Calculated properties

| formula | space group | case | experimental value | method | remark | result |
|---|---|---|---|---|---|---|
| cubic AlIrFeTa | F-43m | - | - | r2SCAN | - | volume-normalised absorption cross-section of a small spherical particle in water over 400–700 nm 7.8 μm²/μm³; volume-normalised absorption cross-section of a small spherical particle in water over 700–1350 nm 4.6 μm²/μm³ |
| orthorhombic GaCo4Y | Cccm | - | GaCo4Y (alloy, P6/mmm): ordered moment 0.9 μB (for Co, 293 K, neutron powder diffraction), saturation moment per atom 0.7167 μB (4 K, magnetisation to 9 T) | r2SCAN | - | largest atom-resolved magnetic moment 1.91 μB; volume magnetization μ_0M 0.86 T; magnitude of the spin polarization at the Fermi level 42 %; energy change from FM to the most stable non-FM ordering 80.8 meV per magnetic atom |
| monoclinic Cd2MgO3 | Cc | - | - | r2SCAN + spin-orbit coupling | The undoped crystal's own electrons and holes change the coefficient by 10 μV/K or more up to 10¹⁸ per cm³ at 900 K, and the second set's often at heavier doping and lower temperature too. Those values hang on the gap, and on giving electrons and holes the same relaxation time. r2SCAN usually makes a gap too narrow. HSE06 gives these bands a gap of 2.01 eV | Seebeck coefficient S of the undoped material in its most conductive direction at 600 K -741 μV K⁻¹; Seebeck coefficient S of the undoped material in its most conductive direction at 900 K -501 μV K⁻¹; Seebeck coefficient S of the undoped material at 600 K along the axis of second-highest conductivity -733 μV K⁻¹; Seebeck coefficient S of the undoped material at 900 K along the axis of second-highest conductivity -484 μV K⁻¹; S (undoped, third-best conducting axis, 600 K) -779 μV K⁻¹; S (undoped, third-best conducting axis, 900 K) -519 μV K⁻¹ |
| trigonal GaBaGeH | P3m1 | at 300 K | - | r2SCAN | - | lattice thermal conductivity along the a axis 8.0 W m⁻¹ K⁻¹; b-axis lattice thermal conductivity 8.0 W m⁻¹ K⁻¹; phonon thermal conductivity parallel to c 5.6 W m⁻¹ K⁻¹ |
| Sc3OsZn2 | Cmmm | - | - | r2SCAN | - | ρλ product along the least favorable axis 31.9 ×10⁻¹⁶ Ω m² |
| GaN with a Ta0.7In0.3O2.2 overlayer | - | - | - | r2SCAN with hybrid band edges | a learned potential made the glass | valence band offset ΔE_v (positive if lower in the insulator) 1.259 eV |
| orthorhombic Rh5Sc6 | Immm | - | - | r2SCAN | - | reflectance dip wavelength 430 nm; R at the reflectance dip 35 % |
| monoclinic Si7C | Pm | at 5 GPa | - | PET-OMat-S (machine-learned potential) | - | cell volume per atom 16.7 Å3/atom |
| rhombohedral CrLiNa2Cl6 | R3 | - | - | r2SCAN+U | - | hull distance 27 meV atom⁻¹; D_calc 2.43 g/cm3 |
| monoclinic PdGdKO3 | C2/m | (100)-oriented surface, terminated by O over GdO, from the bulk band edges | - | r2SCAN | - | surface electron affinity (EA) 2.49 eV |
| ZrPtSi | F-43m | carriers: holes | - | a thermal average over PBEsol's bands (fitted to HSE06's, with spin-orbit coupling) | - | m*_h,cond (HSE06 bands) 0.834 m_e |
| triclinic LiMo3O16P3 | P-1 | - | - | r2SCAN+U | - | Mo 4d orbital occupancy per atom 3.5; band center ε_4d − E_VBM of occupied Mo states -5.06 eV; P 3p orbital occupancy per atom 1.0; band center ε_3p − E_VBM of occupied P states -6.48 eV; O 2p orbital occupancy per atom 4.9; band center ε_2p − E_VBM of occupied O states -4.08 eV |
| monoclinic LuTmCl6 | C2/c | - | - | r2SCAN | - | ΔE_f -2.60 eV/atom |
| Ag3Te2 | P-421m | (001) surface, 20.5 Å film | - | HSE12 | - | average DOS within approximately ±0.2 eV of the Fermi level 0.510 states/eV per atom |
| tetragonal GaPd7Ca2P3 | I-4m2 | - | - | r2SCAN | - | ρλ product along the least favorable axis 71.1 ×10⁻¹⁶ Ω m² |
| TaReSi | Ima2 | - | - | r2SCAN | - | bulk modulus B 274 GPa |
| orthorhombic SnHfS3 | Pnma | S(i), in the growth that favours it most | - | r2SCAN+rVV10 with HSE06 band edges | further charges may be stable | defect formation energy with E_F halfway between the VBM and CBM 1.89 eV |
| monoclinic Co2MnScSi2 | P21/m | double counting: fixed, bands: r2scan, kelvin: 600 | - | r2SCAN+DMFT at 600 K with a fixed double counting | - | relative resistivity variation (assumed scattering rate 1/τ → 0.1/τ) 1 %; DMFT power factor in the paramagnetic state at 600 K 1.5 μW/(cm K²); paramagnetic DMFT electronic thermal conductivity at 600 K 6.0 W m⁻¹ K⁻¹ |
| Li6AsSb | P-6m2 | (11-20) surface, 9.0 Å film | - | HSE06 | - | computed energy gap 1.35 eV |
| CdS0.3125Te0.6875/MgTe heterojunction, pseudomorphic on CdTe(001) | - | - | - | HSE06 + spin-orbit coupling | - | conduction band offset ΔE_c (positive if lower in the first layer) 1.377 eV; valence band offset ΔE_v (positive if lower in the second layer) 0.508 eV; computed bandgap of the first layer 1.050 eV; computed bandgap of the second layer 2.935 eV |
| Cr3Rh/HfO2 interface | - | - | - | r2SCAN | a learned potential made the glass; this method failed a lab check: effective work function on HfO₂ | metal gate effective work function 4.00 eV |
| half-Heusler SnPdHf | - | CB electrons | - | HSE06 + spin-orbit coupling | - | maximum power factor divided by relaxation time at 300 K 13 ×10¹⁰ W/(m K² s); maximum power factor divided by relaxation time at 600 K 34 ×10¹⁰ W/(m K² s); maximum power factor divided by relaxation time at 900 K 60 ×10¹⁰ W/(m K² s) |
| tetragonal CoNiTa4 | I422 | +0.5% uniaxial strain along [001] | - | PBEsol | without LO-TO splitting | highest phonon wavenumber at q = 0 (without LO–TO splitting) 333 cm⁻¹ |
| wurtzite GaN | P63mc | Mn on Ga's site next to interstitial Ga | - | HSE06 | Mn_Ga–Ga_i(+1) has rearranged away from the named sites | binding energy E_b (Fermi energy at the conduction band edge, energy released on pairing) 1.82 eV; binding energy E_b (neutral pair from neutral constituents, energy released on pairing) 3.42 eV |
| GaSe | - | sheet, two layers, turned 180°, Se over Se | - | r2SCAN+D4 | - | adhesion energy between the two layers 0.139 J m⁻² |
| monoclinic Au3Ra4 | C2/m | - | - | r2SCAN | - | unscreened Drude plasma energy 2.53 eV; minimum unscreened ħω_p over polarizations 2.22 eV; lowest-energy plasmon 3.17 eV; extent of the optically clear region above the plasmon energy 0.00 eV; plasmonic figure of merit −ε′/ε″ at 633 nm 0.78; solar absorptivity of the opaque material 43 % |
| Sn(100) [I41/amd]/Ge3N4(10-10) [P31c] | - | - | - | r2SCAN+rVV10 with HSE06 band edges | this method failed a lab check: a barrier's change between two metals on one substrate | Schottky barrier height for electrons 2.22 eV; Schottky barrier height for holes 1.61 eV |
| cubic Al6Cd4O12S | I-43m | CB electrons | - | r2SCAN + spin-orbit coupling | - | thermoelectric power at 300 K and a carrier density of 1e+18 cm⁻³ -374 μV K⁻¹; thermoelectric power at 300 K and a carrier density of 1e+19 cm⁻³ -187 μV K⁻¹; thermoelectric power at 300 K and a carrier density of 1e+20 cm⁻³ -56 μV K⁻¹ |
| tetragonal Mg3ScLa2 | P4/mmm | - | - | r2SCAN | - | average La Bader charge 0.55 e; average Sc Bader charge 0.82 e; average Mg Bader charge -0.64 e |
| Cr(OH)3 | R-3 | - | - | r2SCAN+U | - | hole eff. mass (ab plane) 8.7 m_e; effective mass of holes in the c direction 7.5 m_e |
| monoclinic Cs2H2P2O7 | C2/c | - | - | r2SCAN | - | average Cs Bader charge 0.91 e; average H Bader charge 0.66 e; average P Bader charge 3.85 e; average O Bader charge -1.55 e |
| tetragonal CoV2Ti2 | I4/mmm | - | - | r2SCAN | - | Fermi-level DOS projected onto Ti 3d orbitals (per eV per Ti atom) 0.95; Fermi-level DOS projected onto V 3d orbitals (per eV per V atom) 1.26; Fermi-level DOS projected onto Co 3d orbitals (per eV per Co atom) 0.28 |